DFT results

| crystal | symmetry | system | theory | result | measured |
|---|---|---|---|---|---|
| KPdAlF6 | P312 | - | DFT (r2SCAN) | calculated least direct gap 2.47 eV | - |
| Li2Ba3Si2 | Pbcm | - | hybrid DFT (HSE06) | calculated least direct gap 0.65 eV; calculated band gap with spin-orbit coupling 0.56 eV | - |
| Al2SnO4 | Ama2 | - | hybrid DFT (HSE06) | calculated least direct gap 4.73 eV; calculated band gap with spin-orbit coupling 4.66 eV; calculated least direct gap with spin-orbit coupling 4.72 eV | - |
| Cu2Pt3O8 | P-1 | - | hybrid DFT (HSE06) | calculated least direct gap 2.40 eV; calculated band gap with spin-orbit coupling 2.27 eV | - |
| Rb3MoF7 | Cm | - | hybrid DFT (HSE06) | calculated least direct gap 4.32 eV | - |
| C6H15ClN2O | P2_1 | - | hybrid DFT (HSE06) | calculated least direct gap 6.02 eV; calculated band gap with spin-orbit coupling 6.01 eV | - |
| Rb2CuVS4 | Fddd | on the r2SCAN+rVV10 structure | G0W0@PBE | calculated least direct gap 2.81 eV | - |
| CaSb3F15 | P2_12_12_1 | - | hybrid DFT (HSE06) | calculated least direct gap 5.86 eV; calculated band gap with spin-orbit coupling 5.84 eV; calculated least direct gap with spin-orbit coupling 5.85 eV | - |
| LaY3Sc4O12 | Pm | - | hybrid DFT (HSE06) | calculated least direct gap 6.19 eV; calculated band gap with spin-orbit coupling 6.18 eV; density 5.17 g/cm³; energy above competing phases 31 meV/atom | - |
| γ-tungsten(VI) oxide | - | geometry optimized with r2SCAN | G0W0@r²SCAN | calculated least direct gap 3.20 eV | smallest direct gap 3.5 eV (direct optical gap, photoelectrochemical) |
| KRaCl3 | R-3 | - | hybrid DFT (HSE06) | calculated least direct gap 6.21 eV; calculated band gap with spin-orbit coupling 6.13 eV; calculated least direct gap with spin-orbit coupling 6.16 eV | - |
| Sr2AcAlO5 | I4/mcm | - | hybrid DFT (HSE06) | calculated least direct gap 5.80 eV; calculated band gap with spin-orbit coupling 5.74 eV; calculated least direct gap with spin-orbit coupling 5.79 eV | - |
| LuOBr | P4/nmm | - | hybrid DFT (HSE06) | calculated least direct gap 5.50 eV; calculated band gap with spin-orbit coupling 5.37 eV; calculated least direct gap with spin-orbit coupling 5.37 eV | - |
| Mn3O2(TeO3)2 | C2/m | - | r²SCAN+U+rVV10 | calculated least direct gap 1.98 eV | - |
| C8H2O3Cl2 | C2/c | - | hybrid DFT (HSE06) | calculated least direct gap 3.51 eV; calculated band gap with spin-orbit coupling 3.51 eV | - |
| LiCr2TiO6 | P1 | - | r²SCAN+U | calculated least direct gap 0.60 eV | - |
| Cu2BeSiTe4 | I-4 | - | HSE06+D3 | calculated least direct gap 1.88 eV; density 5.86 g/cm³; energy above competing phases -15 meV/atom | - |
| vanadium diselenide (VSe2) | Cmce | - | hybrid DFT (HSE06) | calculated least direct gap 0.91 eV | - |
| MnInO3 | P-1 | - | hybrid DFT (HSE06) | calculated least direct gap 3.26 eV | - |
| NbSbO4 | Pc | - | r²SCANh | calculated least direct gap 2.94 eV; calculated band gap with spin-orbit coupling 2.72 eV; density 5.67 g/cm³; energy above competing phases 89 meV/atom | NbSbO4 (Pna21): band gap 3.1 eV (powder, diffuse reflectance); NbSbO4 (stibiocolumbite, Pna21): density 5.68 g/cm³ (calculated from unit cell, X-ray) |
| PbSn3Te4 | Cmmm | - | GW (G0W0@HSE06) | calculated least direct gap 0.31 eV; quasiparticle weight at valence top 0.77; quasiparticle weight at conduction bottom 0.77 | - |
| KNaMgTe2 | I-4m2 | - | r²SCAN+rVV10 | calculated least direct gap 2.47 eV; calculated band gap with spin-orbit coupling 2.20 eV | - |
| MgBeSe2 | I-42d | - | hybrid DFT (HSE06) | calculated least direct gap 3.65 eV; density 3.72 g/cm³; energy above competing phases 45 meV/atom | - |
| Cs2TlLuF6 | Fm-3m | - | hybrid DFT (HSE06) | calculated least direct gap 6.30 eV; calculated band gap with spin-orbit coupling 5.76 eV; calculated least direct gap with spin-orbit coupling 5.88 eV | - |
| TlY2AgS4 | Cmcm | - | DFT (r2SCAN) | calculated least direct gap 1.72 eV; calculated band gap with spin-orbit coupling 1.35 eV | - |
| Fr3KF4 | Cmmm | - | hybrid DFT (HSE06) | calculated least direct gap 6.29 eV; calculated band gap with spin-orbit coupling 5.85 eV; calculated least direct gap with spin-orbit coupling 5.98 eV | - |
| Rb2LiNpCl6 | Fm-3m | - | hybrid DFT (HSE06) | calculated least direct gap 3.73 eV | - |
| C12H22Si2 | P2_1/c | - | hybrid DFT (HSE06) | calculated least direct gap 5.40 eV; calculated band gap with spin-orbit coupling 5.33 eV | - |
| Cs3NaIn2Br6 | C2/m | - | r²SCAN+rVV10 | calculated least direct gap 2.88 eV | - |
| Rb2LiCuCl4 | Fddd | - | hybrid DFT (HSE06) | calculated least direct gap 4.27 eV; calculated band gap with spin-orbit coupling 4.25 eV | - |
| K4Ti2(O2)2F8·H2O | C2/c | - | DFT (r2SCAN) | calculated least direct gap 3.18 eV | - |
| C13H8BrI2NO | P-1 | - | hybrid DFT (HSE06) | calculated least direct gap 2.79 eV; calculated band gap with spin-orbit coupling 2.73 eV; calculated least direct gap with spin-orbit coupling 2.77 eV | - |